Simulation summary

| crystal | space group | system | method | remark | result | observed |
|---|---|---|---|---|---|---|
| EuCu2Sb2 | P4/nmm | - | r²SCAN | - | modulus of rigidity 19 GPa; Young's modulus E 53 GPa | - |
| CsInCl<sub>3</sub> | Fm-3m, #225 | - | r²SCAN+rVV10 | - | ρ 3.63 g/cm³; E<sub>hull</sub> (compound itself excluded from the hull) 30 meV per atom; E<sub>coh</sub> 3.25 eV/atom | - |
| hydrogen chloride | Cmc2<sub>1</sub>, #36 | - | r²SCAN+D4 | - | magnetic moment per atom 0.00 μ_B/atom | - |
| Ga | Cmce | at 5 GPa | PBEsol | - | mean atomic volume 17.8 Å³/atom | Ga (Cmce) at ambient pressure: volume = 19.47 Å³/atom (diffraction) |
| LiPbLaCl<sub>6</sub> | P3, #143 | - | HSE06 | - | calculated bandgap energy 5.01 eV | - |
| anatase titanium dioxide | I4<sub>1</sub>/amd, #141 | - | LDA | - | calculated minimum direct energy gap 2.376 eV | smallest direct gap = 3.98 eV (anatase, experiment quoted from earlier work) |
| TlPSe2S | Cmmm | - | HSE06 | - | calculated minimum direct energy gap 1.79 eV | - |
| Heusler NbRu<sub>2</sub>Al | - | - | LDA | - | N(E) within ~0.2 eV of E<sub>F</sub> 0.090 states/eV per atom | - |
| indium monoselenide | - | atomically thin sheet, bilayer, 0° twist, Se atop Se | r²SCAN+rVV10 | - | interlayer binding energy E<sub>b</sub> of the two sheets 0.132 J/m² | - |
| hcp Cd | P63/mmc | at 3 GPa | PBEsol | - | mean atomic volume 19.9 Å³/atom | Cd (P63/mmc) at ambient pressure: volume = 21.59 Å³/atom (diffraction) |
| TiAlCu2 | P4mm | - | EAM (force field) | - | minimum optical phonon frequency ω<sub>min</sub> at the Γ point (imaginary modes negative) 137.6 cm^-1 | - |
| CaRh<sub>2</sub>P<sub>2</sub> | I4/mmm, #139 | wavelength: 800, thickness: 10 | PBEsol | - | plasma energy (minimum over polarisation directions) 2.52 eV; optical reflectivity at a wavelength of 800 nm 56 %; −ε<sub>1</sub>/ε<sub>2</sub> at 800 nm 0.00; CIE 1976 lightness (L*) 75; color coordinate a* 3; CIE 1976 colour parameter b* 4 | - |
| face-centered cubic technetium | - | - | PBEsol | - | N(E) within ~0.2 eV of E<sub>F</sub> 1.084 states/eV per atom; average electron speed at the Fermi level 6.930 10⁵ m/s; Voigt–Reuss–Hill shear modulus 151.5 GPa; polycrystalline Young's modulus (Hill) 393.5 GPa; elastic stiffness c11 471.8 GPa; elastic stiffness c12 251.9 GPa | Tc (hcp, P63/mmc): shear modulus = 123 GPa (polycrystal, 298 K), Young's modulus = 322 GPa (polycrystal, 298 K) |
| NaInSnO<sub>4</sub> | Pnma, #62 | - | HSE06 | - | calculated minimum direct energy gap 2.82 eV | - |
| Nb<sub>3</sub>Cd | Pm-3n, #223 | - | r²SCAN | - | formation energy from the elements 0.16 eV/atom | - |
| ScB<sub>2</sub>N<sub>3</sub> | Amm2, #38 | - | HSE06 | - | calculated bandgap energy 1.16 eV | - |
| rock-salt ZrN | Fm-3m | +3.6% biaxial strain in the (001) plane, other dimensions held | LDA+SOC | - | calculated bandgap energy 0.00 eV | unstrained ZrN (Fm-3m): band gap = 0 eV (a metal, no gap) |
| Sr<sub>2</sub>CaPd<sub>3</sub>P<sub>3</sub> | P-62m, #189 | - | r²SCAN | - | plasma energy (minimum over polarisation directions) 1.84 eV; solar absorptance α<sub>s</sub> (flat surface) 49 %; −ε<sub>1</sub>/ε<sub>2</sub> at 800 nm 1.29; optical reflectivity at a wavelength of 800 nm 60 %; visible light transmission (VLT) at 10 nm film thickness 54 %; reflectivity difference ΔR between polarisations at λ = 800 nm 58 points | - |
| YMg<sub>2</sub>Ge<sub>2</sub> | P4/mmm, #123 | (113)-oriented surface | r²SCAN | - | surface energy σ 0.97 J/m² | - |
| CoSn | P6/mmm | - | r²SCAN | the magnetic order is undecided | saturation magnetisation μ_0M_s 0.00 T | - |
| Zr<sub>3</sub>O<sub>4</sub>F<sub>4</sub> | P-6, #174 | - | r²SCAN | - | mean atomic volume 13.9 Å³/atom | - |
| Al<sub>2</sub>PN | P-4m2, #115 | - | PBEsol | - | ρ 2.783 g/cm³; mean nearest-neighbor separation 2.059 Å; a 3.478 Å; length of lattice vector c 4.881 Å; ⟨d<sub>NN</sub>⟩ (N site, 4-fold coordination) 1.982 Å | - |
| BaPtGe<sub>2</sub>Sb | I4mm, #107 | - | r²SCAN | - | ρ 8.40 g/cm³; E<sub>coh</sub> 4.32 eV/atom; DOS at the Fermi level 0.25 per eV per atom | - |
| Hg3Te2Br2 | C2 | - | HSE06 | - | calculated minimum direct energy gap 2.61 eV | Hg3Te2Br2 (cubic, I213): band gap = 2.7 eV |
| Ruddlesden-Popper Ba2SnO4 | I4/mmm | - | PBE | - | calculated minimum direct energy gap 3.126 eV | - |
| Al<sub>4</sub>PAs<sub>3</sub> | Cm, #8 | -0.75% (001) biaxial strain | PBEsol | - | static relative permittivity 11.3 | - |
| PrPd2Si2 | I4/mmm | - | r²SCAN | - | ρ<sub>el</sub>-ph (T = 300 K, lowest-resistivity direction) 8.90 micro-ohm cm | - |
| Cd3Te2Br2 | P-4m2 | - | r²SCAN+rVV10 | - | hole effective mass in the heaviest direction 5.43 m₀; energy separation between the highest and second-highest valence bands at the VBM k-point 0.00 eV; smallest splitting between the lowest and next conduction bands near the conduction band minimum 1.93 eV; smallest energy separation to the next band among states near the valence band maximum 0.00 eV; electron effective mass averaged in the layer plane 0.15 m₀ | - |
| GeSi<sub>3</sub> | P3m1, #156 | (11-20)-oriented surface, 5.8 Å slab, dangling bonds saturated with H | LDA | doubtful: it includes the strain energy of another functional's geometry | γ (relative to bulk and molecular H<sub>2</sub>) 0.080 J/m² | - |
| Ba<sub>6</sub>Nb<sub>2</sub>O<sub>11</sub> | Cm, #8 | - | HSE06 | - | calculated bandgap energy 4.61 eV | - |
| KSn3SbTe5 | R-3m | - | r²SCAN+rVV10 | - | formation energy from the elements -0.42 eV/atom | - |
| NaInF<sub>4</sub> | P1, #1 | - | r²SCAN | - | magnetic moment per atom 0.00 μ_B/atom | - |